Calculated properties

Calculations on C17H11AuClN5Pt (Cmc21) with r2SCAN+rVV10 yield a number of 2p electrons per nitrogen atom in filled states of 3.5, a normalized first moment of the occupied N 2p projected density of states about the VBM of -5.46 eV, a number of 1s electrons per hydrogen atom in filled states of 0.7, a normalized first moment of the occupied H 1s projected density of states about the VBM of -6.47 eV, a number of 3p electrons per chlorine atom in filled states of 5.5 and a normalized first moment of the occupied Cl 3p projected density of states about the VBM of -2.35 eV. Calculations on Ag6Ge2O7 (P2_1, monoclinic) (+2% uniaxial strain along [001], other dimensions held) with HSE06 yield a computed minimum direct band gap of 1.433 eV, a strain energy of 1.193 meV atom⁻¹ and a σ (uniaxial, tension positive) of 1.268 GPa. Calculations on Ti3Ir2NiInAl2 (Amm2, orthorhombic) with HSE06 yield a density of electronic states g(E) within roughly 0.2 eV on either side of the Fermi level of 0.105 states/eV per atom. Calculations on a H(i) center in PdP2 (C2/c, monoclinic) (in the growth that favours it most) with r2SCAN with HSE06 band edges yield a formation energy in the +1 charge state with the Fermi level at the valence band maximum of 0.75 eV and a formation energy in the 0 charge state with the Fermi level at the valence band maximum of 1.60 eV. With r2SCAN+U shifted to the HSE06 gap, we obtain for alluaudite-type NaFe3(PO4)3 a computed offset of the absorption onset above the band gap of 0.01 eV, a photon energy at which the direct absorption coefficient reaches 10 μm⁻¹ of 1.23 eV, an α_dir(589 nm) of 0.085 per μm and an ideal solar cell efficiency for a 0.5 μm thick absorber with direct absorption only of 14.5 %. Calculations on antiperovskite Ca3SnO (Pm-3m) (-4.5% uniaxial strain along [111]) with PBEsol yield a lowest Γ-point phonon frequency excluding acoustic modes (imaginary reported as negative) of 109.6 1/cm. Calculations on beta-HgS with PBEsol0 yield a computed band gap of 0.50 eV. When HgS (F-43m) is measured, the optical gap is 0.54 eV (film, absorption edge from transmission and reflection). Calculations on Mn2TaSe6 (C2/m, monoclinic) with r2SCAN+rVV10 yield a maximum ρλ over the transport axes of 62.0 ×10⁻¹⁶ Ω m² and a transport spin polarisation of 57 %. With r2SCAN, we obtain for Nb2MoCr (P4/mmm, tetragonal) a heat of formation of 0.04 eV atom⁻¹. Calculations on MnTiVSe2S2 (Cm, monoclinic) with r2SCAN and PBEsol+U (remark: signs depend on the cell's orientation) yield a piezoelectric stress constant (e11) of 0.25 C m⁻², a piezoelectric stress constant (e12) of -0.12 C m⁻², a piezoelectric stress constant (e13) of -0.57 C m⁻², a piezoelectric stress constant (e15) of -0.10 C m⁻², a piezoelectric stress constant (e24) of -0.13 C m⁻² and a piezoelectric stress constant (e26) of 0.06 C m⁻². With B3LYP, we obtain for BeZn3Te4 (P-4m2, tetragonal) a computed minimum direct band gap of 2.891 eV. With r2SCAN+SOC, we obtain for holes in the valence band of YF3 (P-3c1, trigonal) a maximum PF/τ at 300 K of 6.8 ×10¹⁰ W/(m K² s), a maximum PF/τ at 600 K of 13 ×10¹⁰ W/(m K² s) and a maximum PF/τ at 900 K of 15 ×10¹⁰ W/(m K² s). With r2SCAN+rVV10, we obtain for Rb2AuBi (Cmcm) a Bader partial charge averaged over Rb sites of 0.73 e, a Bader partial charge averaged over Au sites of -0.71 e and a Bader partial charge averaged over Bi sites of -0.75 e. With r2SCAN, we obtain for Ca2YRh9 (R-3m, rhombohedral) a DOS at the Fermi level of 0.89 per eV per atom. Calculations on ZrSe (P4/nmm, tetragonal) (on the lattice of ZrS) with LDA yield a computed band gap of 0.00 eV. With r2SCAN+rVV10, we obtain for C11H12Cl2N2OS2 (P-1, triclinic) a volume per atom of 11.2 Å³ per atom. With PBEsol, we obtain for Cu2SnTe3 (Imm2) (+0.8% biaxial strain in the (001) plane) a lowest Γ-point phonon frequency excluding acoustic modes (imaginary reported as negative) of 45.57 1/cm. Calculations on C17H13FO2 (P-1) with r2SCAN+rVV10 yield an effective electron mass at 11° to the ab-plane normal of 3.5 m0, an electron mass 15° off the [110] direction of 6.8 m0 and an electron mass 25° off the [1−10] direction of 16 m0. Calculations on C22H24N4O10 (P-1, triclinic) with r2SCAN+rVV10 yield a convex hull distance ΔE_hull of 209 meV atom⁻¹, an atomization energy per atom of 4.94 eV atom⁻¹ and a calculated density of 1.53 g/cc. With PBEsol, we obtain for GeSnC (Ima2, orthorhombic) (at 9 GPa) a density of electronic states g(E) within roughly 0.2 eV on either side of the Fermi level of 0.358 states/eV per atom. Calculations on Ca2GeO4 (Fddd, orthorhombic) with HSE06 yield a computed band gap of 5.40 eV. With r2SCAN+rVV10, we obtain for Sc3SeS2 (C2/m) a computed band gap of 0.00 eV. Calculations on Cr2GeC (P6_3/mmc, hexagonal) with r2SCAN yield a heat of formation of -0.03 eV atom⁻¹. Calculations on rocksalt CdS (Fm-3m, cubic) (+3% uniaxial strain along [001]) with r2SCAN yield a lowest Γ-point phonon frequency excluding acoustic modes (imaginary reported as negative) of 63.74 1/cm. With r2SCAN, we obtain for BaIrGa2 (P6_3/mmc, hexagonal) a volume per atom of 23.6 Å³ per atom. With r2SCAN+rVV10, we obtain for Fm-3m TiN(100) on F-43m BN(100), fit 2 a shortest film–substrate distance of 1.92 Å and an interface dipole of -4.24 eV. Calculations on YZn4Ge2 (Pbam) with r2SCAN yield a total magnetic moment per atom of 0.00 μB per atom. With HSE06, we obtain for NaCdMnCl5 (C2/c) a computed band gap of 4.64 eV. Calculations on YScAu6 (C2/m, monoclinic) with r2SCAN yield a mean Bader basin volume V_Bader of Y of 13.7 Å^3, a mean Bader basin volume V_Bader of Sc of 10.4 Å^3 and a mean Bader basin volume V_Bader of Au of 21.2 Å^3. Calculations on CaFeO2 (P-42_1m, tetragonal) (at 300 K) with r2SCAN+U yield an a-axis lattice thermal conductivity of 9.9 W/(m·K), a κ_L along b of 9.9 W/(m·K) and a phonon thermal conductivity parallel to c of 6.2 W/(m·K). With r2SCAN, we obtain for BaPd6Sn4 (P-6m2) a main component V_zz of the EFG tensor at Ba of -1.72 ×10²¹ V/m², a barium electric field gradient (EFG) asymmetry parameter of 0.00, an absolute value of eQV_zz/h at the barium nucleus of 9.82 MHz and a highest zero-field quadrupole resonance frequency of the Ba nuclei of 4.91 MHz. Calculations on the Ag2SnTeSe2 (110) surface (Cmc2_1, orthorhombic) (terminated by a half layer of Se over Ag) with r2SCAN+rVV10 yield a γ_surf of 0.42 J m-2.